First-principles data

| crystal | symmetry | case | functional | remark | result | lab value |
|---|---|---|---|---|---|---|
| LaY2Pt2AgIn3 | Amm2 | - | DFT-r2SCAN | - | mean Bader basin volume (La) 21.3 Å³; mean Bader basin volume (Y) 16.0 Å³; mean Bader basin volume (Pt) 29.1 Å³; mean Bader basin volume (Ag) 22.8 Å³; mean Bader basin volume (In) 23.9 Å³ | - |
| TiN (100) deposited on AgLaOS (001) | - | - | r²SCAN+rVV10 with HSE06 band edges | this method failed a lab check: a barrier's change between two metals on one substrate | electron barrier 0.785 eV; hole barrier 1.61 eV | - |
| Ti2IrPdCu2Ga2 | P-4m2 | - | DFT-r2SCAN | - | states at the Fermi level per eV per atom of its element (Ti 3d) 1.17; states at the Fermi level per eV per atom of its element (Ir 5d) 0.40; states at the Fermi level per eV per atom of its element (Pd 4d) 0.10; states at the Fermi level per eV per atom of its element (Cu 3d) 0.24; states at the Fermi level per eV per atom of its element (Ga 4s) 0.022; states at the Fermi level per eV per atom of its element (Ga 4p) 0.30 | - |
| Ti3N2 | P-3m1 | - | DFT-r2SCAN | - | unscreened plasma energy of free electrons 3.56 eV; lowest plasmon 14.30 eV; plasmonic quality −ε1/ε2 at 633 nm 0.19; sunlight absorbed by an opaque piece 39 %; daylight through a 10 nm film 22 %; width of hyperbolic range 0.00 eV | - |
| HfPd3Ga2 | P-3m1 | substitutional lithium on the palladium site (next to 7 Ga, 1 Hf and 6 Pd), on 1 of 18 sublattice sites | DFT-PBEsol | - | density of states within about 0.4 eV of the Fermi level 0.448 states/eV per atom | - |
| ordered Sc0.75Ga0.25N | Cmmm | ε_biax = -0.5% in the (010) plane | DFT-r2SCAN | - | lowest optical phonon at the zone centre (negative if imaginary) 90.99 cm⁻¹ | - |
| Ca2Pd4GeSi | P-3m1 | - | DFT-r2SCAN | - | plasma frequency 5.86 eV; rms Fermi velocity 7.23 ×10⁵ m/s; resistivity times mean free path 11.0 ×10⁻¹⁶ Ω m²; lowest plasma frequency 3.45 eV; highest plasma frequency 6.75 eV; resistivity times mean free path along best axis 8.67 ×10⁻¹⁶ Ω m² | - |
| ordered Mg0.2Zn0.8O(10-10) slab | P3m1 | top layer Zn5O5, then Mg2Zn3O5, from the bulk band edges | DFT-HSE06 | - | surface electron affinity 4.24 eV | Mg0.2Zn0.8O (P63mc): surface electron affinity 3.7 eV (film, UPS and UV-vis Tauc gap) |
| ordered AgZnAl0.5Ga0.5Se3 | P1 | - | r²SCAN+D4 | - | formation energy -0.68 eV per atom | - |
| InCrSbO6 | P42nm | at 600 K | r²SCAN+U | - | median free path (heat carriers) 19 nm; median speed (heat carriers) 3.5 km/s; median lifetime (heat carriers) 4.9 ps | - |
| Ba2Hf3O8 | C2/m | substitutional chlorine on the oxygen site, Wyckoff position 4i (0.4, 0, 0.53) | r²SCAN with HSE06 band edges | further charges may be stable | emission width at 300 K (hole capture at charge 0) 0.70 eV | - |
| amorphous HfO2 | - | substitutional carbon on the oxygen site, arithmetic mean over sites | DFT-HSE06 | this method missed its lab check; a learned potential made the glass | vertical level above valence band (charge +1 to +2) 1.34 eV; vertical level below conduction band (charge +1 to +2) 4.28 eV; vertical level above valence band (charge +1 to 0) 4.30 eV; vertical level below conduction band (charge +1 to 0) 1.31 eV; vertical level above valence band (charge 0 to +1) 1.47 eV; vertical level below conduction band (charge 0 to +1) 4.15 eV | - |